DFT results

ScPd12In3 [P4/mmm]; r2SCAN; bare intraband plasma frequency ħω_p: 4.11 eV; minimum unscreened ħω_p over polarizations: 3.23 eV; negative of the ratio of the real to the imaginary part of the permittivity at 633 nm: 0.03; opaque-surface solar absorptance α$_{sol}$: 38 %; visible transmittance T$_{vis}$ at a film thickness of 10 nm: 17 %; width of the energy range where the principal components of Re ε differ in sign: 0.00 eV
HgCu$_2$SiSe$_4$ [I$\bar{4}$2m]; HSE06 (remark: without LO-TO splitting); maximum zone-center phonon frequency (no LO-TO splitting): 422 cm⁻¹
Bi$_2$Se$_3$(0001) on SrHBr(001); r2SCAN+rVV10; ideal work of separation: 0.18 J m⁻²; shortest interatomic distance across the interface: 3.51 Å; interfacial dipole: -0.10 eV
In$_3$Zr$_4$Na$_4$N$_2$ [P3m1]; r2SCAN+rVV10; magnetization M: 0.0 μB/atom
CoY$_2$Si$_2$ [C2/m]; r2SCAN; net magnetization: 0.16 T; spin polarization of the density of states at the Fermi level: 27 %
Pd$_2$RuCoLa$_8$ [P2/m]; r2SCAN; electric field gradient V$_{zz}$ at Co: 10.0 ×10²¹ V/m²; asymmetry parameter η of the Co EFG tensor: 0.05; absolute value of the nuclear quadrupole coupling constant of cobalt: 102 MHz; Co NQR frequency ν$_{NQR}$ (highest line): 21.9 MHz; electric field gradient V$_{zz}$ at Ru: -4.01 ×10²¹ V/m²; asymmetry parameter η of the Ru EFG tensor: 0.18
ferroelectric orthorhombic HfO$_2$(110) on cubic GeTe(110); r2SCAN+rVV10; ideal work of separation: 0.82 J m⁻²; shortest interatomic distance across the interface: 1.88 Å; interfacial dipole: -1.03 eV
RuPd5GeSi2 [Amm2]; PBEsol; lowest optical phonon frequency at Γ (imaginary shown as negative): 31.84 cm⁻¹
TaCo2Pd [R-3m], double counting: fixed, kelvin: 600; PBEsol+DMFT at 600 K with a fixed double counting; magnetic-ion share of the DMFT DOS at the gap edge where that share is smaller (0 if gapless or if a wide band sets the gap): 0.00 %
NiPdLa$_2$Sb$_2$ [P$\bar{6}$m2]; HSE06 (remark: doubtful: it includes the strain energy of another functional's geometry); formation energy from the elements: -1.2 eV/atom
Pm$_2$CeTl$_3$S$_6$ [C2/m]; r2SCAN+rVV10; total magnetization excluding the 4f moments of promethium: 1 μB per formula unit; magnetisation without the promethium 4f contribution: 0.035 T
B$_{13}$C$_2$(01$\bar{1}$2) on Ge$_2$ON$_2$(110); r2SCAN+rVV10; shortest interatomic distance across the interface: 1.51 Å; interfacial dipole: 0.78 eV
rock-salt barium telluride [Fm$\bar{3}$m]; r2SCAN + spin-orbit coupling; 900 K thermoelectric power (TEP) without doping: -305 uV/K
SnZrSeS$_3$ [Pmn2$_1$]; r2SCAN+rVV10; Zr–S nearest-neighbor distance: 2.55 Å; Sn–S nearest-neighbor distance: 2.58 Å; Sn–Se nearest-neighbor distance: 2.65 Å
Am$_3$NaI$_8$ [R$\bar{3}$m]; r2SCAN+rVV10; plasma energy: 0.63 eV; rms band velocity at the Fermi level: 0.91 ×10⁵ m/s; bulk resistivity × electron mean free path: 118 ×10⁻¹⁶ Ω m²; smallest principal plasma frequency: 0.21 eV; maximum Drude plasma frequency: 0.76 eV; product of bulk resistivity and mean free path (ρ$_{0λ}$) along the optimal axis: 82.8 ×10⁻¹⁶ Ω m²
tolovkite (IrSbS) [P213], (201) surface; r2SCAN+rVV10; surface energy: 1.8 J m⁻²
CuPt$_4$Ni$_3$ [P4/mmm]; PBEsol; lattice constant a: 2.695 Å; length of lattice vector c: 14.27 Å; calculated density: 16.35 g/cm3; mean nearest-neighbour (NN) spacing: 2.602 Å; minimum distance from Ni to its nearest neighbors: 2.592 Å; d$_{max}$ from Ni to its first coordination shell: 2.695 Å
Sr3W2O9 [C2/c], (110) surface, ending in half a plane of O over O, W, SrO, half a plane of O and SrO, from the bulk band edges; r2SCAN; surface EA: 3.3 eV
ordered MgSe$_{0.4}$Te$_{0.6}$ [R3m]; LDA; formation energy from the elements: -1.0 eV/atom
TiFe$_2$Si [Fm$\bar{3}$m]; HSE06; calculated energy band gap: 1.9 eV [measured: TiFe2Si (full Heusler L2_1, Fm-3m): band gap 0.4 eV (film, 300 K, optical absorption)]
AlAgSiS$_4$ [I$\bar{4}$]; MS0; formation energy from the elements: -0.8 eV/atom
K4AgAuP2 [C2/m], neutral K vacancy, 32-atom cell; PBEsol; net spin magnetisation per cell: 0.936 Bohr magnetons; largest local spin magnetic moment μ$_{spin}$: 0.064 Bohr magnetons
Al$_3$Ni$_2$CoZr$_2$Hf [Amm2], -2% biaxial strain in the (001) plane; r2SCAN; calculated energy band gap: 0.0 eV
InGaSSe [Cm]; r2SCAN+D4 (remark: doubtful: it includes the strain energy of another functional's geometry); formation energy from the elements: -0.7 eV/atom
C$_8$H$_{20}$AsLiO$_4$ [C2/c], at 12 GPa; SevenNet-l3i5+D3(BJ) (machine-learned potential) (remark: without LO-TO splitting); maximum zone-center phonon frequency (no LO-TO splitting): 3255 cm⁻¹
amorphous Ge30As21Se49; r2SCAN+rVV10 (remark: a learned potential made the glass); specific heat capacity in the harmonic approximation at 100 K: 0.220 J/(g K); specific heat capacity in the harmonic approximation at 150 K: 0.267 J/(g K); specific heat capacity in the harmonic approximation at 200 K: 0.290 J/(g K); specific heat capacity in the harmonic approximation at 250 K: 0.302 J/(g K); specific heat capacity in the harmonic approximation at 300 K: 0.309 J/(g K); specific heat capacity in the harmonic approximation at 400 K: 0.317 J/(g K)
AuPt$_3$Fe$_2$ [P4/mmm]; r2SCAN + spin-orbit coupling; magnetic anisotropy constant K: 4.28 MJ/m³; E$_{MCA}$: 1.2 meV per magnetic atom; anisotropy field: 11 T; magnetic hardness parameter √(K/(μ₀M_s²)): 2.34; theoretical maximum energy product: 196 kJ/m³; magnetic polarization J (spin only): 0.99 T
Mn2Ga2Si [P-3m1]; WC; magnetization M: 0.7 μB/atom
GaRhNiLaSb [P4/nmm]; r2SCAN; volume: 19 Å³/atom
Ge(100) on Ba$_2$CaWO$_6$(001); r2SCAN+rVV10; ideal work of separation: 1.33 J m⁻²; shortest interatomic distance across the interface: 1.86 Å; interfacial dipole: 2.87 eV
Zn$_6$TlNaK$_2$O$_8$ [P1]; r2SCAN; formation energy from the elements: -1.5 eV/atom
In$_2$Pd$_6$Sb [P$\bar{6}$2m]; r2SCAN; bulk modulus B$_0$: 134 GPa